Computed values

BiBa2As2 (No. 65)
functional: r²SCAN+rVV10
energy above the hull (EAH): 57 meV/atom
cohesive energy Ec: 3.66 eV atom⁻¹
N(EF): 0.35 per eV per atom
bare Sommerfeld coefficient: 4.15 mJ/(mol K²)
ρ: 6.60 g/cc
DFT+SOC formation energy: -1.046 eV atom⁻¹

NiAlAsSe (P-3m1)
functional: PET-MAD, harmonic, on a structure that the potential relaxed and DFT didn't
upper edge divided by lower edge of the lowest-frequency gap in the phonon spectrum computed with a machine-learning force field (1 without a gap): 1.13
zero-point vibrational energy (ZPVE) from a machine-learning interatomic potential: 36.6 meV/atom
S_vib (298 K, MLIP): 126.8 J/(mol K)

Al3Ir2Fe (No. 123)
functional: r²SCAN
energy above the hull (EAH): 40 meV/atom
cohesive energy Ec: 5.72 eV atom⁻¹
N(EF): 0.27 per eV per atom
bare Sommerfeld coefficient: 3.84 mJ/(mol K²)
ρ: 11.32 g/cc
DFT+SOC formation energy: -0.750 eV atom⁻¹

Al2GaP3 (No. 71)
functional: PET-OMAD-S (machine-learned potential)
lowest ω_opt(Γ) (< 0 if imaginary): 93.63 1/cm
direction-averaged CLTE at room temperature: 23.25 10⁻⁶/K
mean Gruneisen parameter ⟨γ⟩ (300 K): 3.031
CP(T = 300 K): 147.24 J/(mol K)
S(298.15 K): 191.28 J/(mol K)

Pt2Hf2Y (No. 139)
functional: r²SCAN
energy above the hull (EAH): 86 meV/atom
cohesive energy Ec: 6.63 eV atom⁻¹
N(EF): 0.65 per eV per atom
bare Sommerfeld coefficient: 7.70 mJ/(mol K²)
ρ: 12.46 g/cc
DFT+SOC formation energy: -0.994 eV atom⁻¹

amorphous Fe72B19Ti9
functional: r²SCAN
remark: a learned potential made the glass
phonon entropy Sph (T = 300 K): 3.07 k_B per atom
zero-point energy per atom: 47.7 meV/atom

CdRh2Ti (No. 123)
functional: r²SCAN
energy above the hull (EAH): 0.0 meV/atom
cohesive energy Ec: 4.83 eV atom⁻¹
N(EF): 0.17 per eV per atom
bare Sommerfeld coefficient: 1.64 mJ/(mol K²)
ρ: 9.83 g/cc

GaNi3La2Ge4 (No. 115)
functional: r²SCAN
energy above the hull (EAH): 36 meV/atom
cohesive energy Ec: 4.71 eV atom⁻¹
N(EF): 0.43 per eV per atom
bare Sommerfeld coefficient: 10.2 mJ/(mol K²)
ρ: 7.66 g/cc

In3AuCa6 (No. 11)
functional: r²SCAN
energy above the hull (EAH): 38 meV/atom
cohesive energy Ec: 2.86 eV atom⁻¹
N(EF): 0.35 per eV per atom
bare Sommerfeld coefficient: 8.3 mJ/(mol K²)
ρ: 4.45 g/cc
DFT+SOC formation energy: -0.550 eV atom⁻¹

Al3V2Ti3 (No. 71)
functional: r²SCAN
energy above the hull (EAH): 58 meV/atom
cohesive energy Ec: 4.58 eV atom⁻¹
N(EF): 0.62 per eV per atom
bare Sommerfeld coefficient: 11.76 mJ/(mol K²)
ρ: 4.35 g/cc

Y4Bi2AsSe (P2/m)
functional: r²SCAN+rVV10
energy above the hull (EAH): 42 meV/atom
cohesive energy Ec: 5.06 eV atom⁻¹
N(EF): 0.26 per eV per atom
bare Sommerfeld coefficient: 4.80 mJ/(mol K²)
ρ: 7.01 g/cc
DFT+SOC formation energy: -1.523 eV atom⁻¹

In6Co4Mg (No. 121)
functional: r²SCAN
energy above the hull (EAH): 65 meV/atom
cohesive energy Ec: 3.16 eV atom⁻¹
N(EF): 0.24 per eV per atom
bare Sommerfeld coefficient: 6.2 mJ/(mol K²)
ρ: 7.36 g/cc

chalcopyrite InCuSe2 (No. 122)
functional: GGA-PBEsol
direction-averaged CLTE at room temperature: 6.584 10⁻⁶/K
mean Gruneisen parameter ⟨γ⟩ (300 K): 0.759
CP(T = 300 K): 95.96 J/(mol K)
S(298.15 K): 158.72 J/(mol K)
observed: linear thermal expansion coefficient = 6.6 10⁻⁶/K, standard entropy = 163 J/(mol K) (298 K, EMF)

In2Pt8As (No. 123)
functional: r²SCAN
molar heat capacity at constant volume at 50 K: 124 J/(mol K)
molar heat capacity at constant volume at 100 K: 213 J/(mol K)
molar heat capacity at constant volume at 200 K: 256 J/(mol K)
molar heat capacity at constant volume at 298 K: 266 J/(mol K)
molar heat capacity at constant volume at 600 K: 272 J/(mol K)
molar heat capacity at constant volume at 1000 K: 274 J/(mol K)

Bi2Ti6P (No. 189)
functional: r²SCAN+DMFT at 600 K with a fixed double counting
DMFT magnetic-ion character of the band-edge states (lesser of the two edge values, 0 if there is no gap or a broad band defines it): 0.00 %
electronic heat capacity coefficient by DMFT: 21.69 mJ/(mol K²)

Fr4Br3Cl (Pm-3m)
functional: r²SCAN+rVV10
molar heat capacity at constant volume at 50 K: 156.0 J/(mol K)
molar heat capacity at constant volume at 100 K: 186.4 J/(mol K)
molar heat capacity at constant volume at 200 K: 196.0 J/(mol K)
molar heat capacity at constant volume at 298 K: 197.6 J/(mol K)
molar heat capacity at constant volume at 600 K: 199.2 J/(mol K)
molar heat capacity at constant volume at 1000 K: 199.2 J/(mol K)

Ru2CaSrO6 (No. 26)
functional: r²SCAN
energy above the hull (EAH): 11 meV/atom
cohesive energy Ec: 5.40 eV atom⁻¹
N(EF): 0.29 per eV per atom
bare Sommerfeld coefficient: 6.9 mJ/(mol K²)
ρ: 6.01 g/cc

B2AsSb (P-4m2)
functional: PET-OMAD-S (machine-learned potential)
S(298.15 K): 77.72 J/(mol K)

Zn2Pd2Ba (No. 139)
functional: r²SCAN
energy above the hull (EAH): 58 meV/atom
cohesive energy Ec: 3.16 eV atom⁻¹
N(EF): 0.34 per eV per atom
bare Sommerfeld coefficient: 3.95 mJ/(mol K²)
ρ: 7.54 g/cc

Tm2Cu2O5 (Pna21)
functional: r²SCAN
molar heat capacity at constant volume at 50 K: 35.1 J/(mol K)
molar heat capacity at constant volume at 100 K: 81.9 J/(mol K)
molar heat capacity at constant volume at 200 K: 148.5 J/(mol K)
molar heat capacity at constant volume at 298 K: 180.9 J/(mol K)
molar heat capacity at constant volume at 600 K: 211.5 J/(mol K)
molar heat capacity at constant volume at 1000 K: 219.6 J/(mol K)

SrMoO3 (Imma), +1.6% biaxial strain in the (001) plane
functional: PBEsol+DMFT
coefficient of the T-linear term in the electronic heat capacity: 7.870 mJ/(mol K²)
observed: SrMoO3 (Imma): Sommerfeld coefficient = 7.9 mJ/(mol K²) (roughly, from the heat capacity, on single crystals)

CaAsP2 (P-1)
functional: r²SCAN
molar heat capacity at constant volume at 50 K: 21.6 J/(mol K)
molar heat capacity at constant volume at 100 K: 51.2 J/(mol K)
molar heat capacity at constant volume at 200 K: 79.6 J/(mol K)
molar heat capacity at constant volume at 298 K: 89.2 J/(mol K)
molar heat capacity at constant volume at 600 K: 96.8 J/(mol K)
molar heat capacity at constant volume at 1000 K: 98.8 J/(mol K)

IrGaBa2O6 (No. 225)
functional: r²SCAN
energy above the hull (EAH): 49 meV/atom
cohesive energy Ec: 5.20 eV atom⁻¹
N(EF): 0.36 per eV per atom
bare Sommerfeld coefficient: 8.4 mJ/(mol K²)
ρ: 8.23 g/cc
DFT+SOC formation energy: -2.110 eV atom⁻¹

GaTa2N (No. 194)
functional: r²SCAN
energy above the hull (EAH): 132 meV/atom
cohesive energy Ec: 6.60 eV atom⁻¹
N(EF): 0.29 per eV per atom
bare Sommerfeld coefficient: 2.76 mJ/(mol K²)
ρ: 13.59 g/cc
DFT+SOC formation energy: -0.709 eV atom⁻¹

Ba12Sr3Ca (P4/mmm)
functional: r²SCAN
energy above the hull (EAH): 11 meV/atom
cohesive energy Ec: 2.00 eV atom⁻¹
N(EF): 0.84 per eV per atom
bare Sommerfeld coefficient: 31.8 mJ/(mol K²)
ρ: 3.17 g/cc

Au11BaGe (No. 12)
functional: r²SCAN
energy above the hull (EAH): 42 meV/atom
cohesive energy Ec: 3.54 eV atom⁻¹
N(EF): 0.25 per eV per atom
bare Sommerfeld coefficient: 7.8 mJ/(mol K²)
ρ: 15.36 g/cc
DFT+SOC formation energy: -0.189 eV atom⁻¹

PbAg7F12 (No. 8)
functional: r²SCAN
energy above the hull (EAH): 34 meV/atom
cohesive energy Ec: 3.10 eV atom⁻¹
N(EF): 0.24 per eV per atom
bare Sommerfeld coefficient: 11.2 mJ/(mol K²)
ρ: 6.46 g/cc
DFT+SOC formation energy: -1.404 eV atom⁻¹

α-Gd2NCl3
functional: r²SCAN
molar heat capacity at constant volume at 50 K: 45.6 J/(mol K)
molar heat capacity at constant volume at 100 K: 89.4 J/(mol K)
molar heat capacity at constant volume at 200 K: 123.0 J/(mol K)
molar heat capacity at constant volume at 298 K: 135.0 J/(mol K)
molar heat capacity at constant volume at 600 K: 145.8 J/(mol K)
molar heat capacity at constant volume at 1000 K: 148.2 J/(mol K)

YInPo2 (R-3m)
functional: r²SCAN+rVV10
energy above the hull (EAH): 25 meV/atom
cohesive energy Ec: 3.86 eV atom⁻¹
N(EF): 0.016 per eV per atom
bare Sommerfeld coefficient: 0.16 mJ/(mol K²)
ρ: 7.30 g/cc
DFT+SOC formation energy: -0.791 eV atom⁻¹

Heusler InPd2Dy
functional: PBEsol+DMFT
coefficient of the T-linear term in the electronic heat capacity: 4.900 mJ/(mol K²)

InBi3Ag3S8 (No. 166)
functional: r²SCAN
energy above the hull (EAH): 33 meV/atom
cohesive energy Ec: 3.13 eV atom⁻¹
N(EF): 0.28 per eV per atom
bare Sommerfeld coefficient: 9.9 mJ/(mol K²)
ρ: 6.45 g/cc
DFT+SOC formation energy: -0.303 eV atom⁻¹

Ni9RhPt2 (P4/mmm)
functional: r²SCAN
energy above the hull (EAH): 4 meV/atom
cohesive energy Ec: 4.95 eV atom⁻¹
N(EF): 1.19 per eV per atom
bare Sommerfeld coefficient: 33.7 mJ/(mol K²)
ρ: 12 g/cc
DFT+SOC formation energy: -0.055 eV atom⁻¹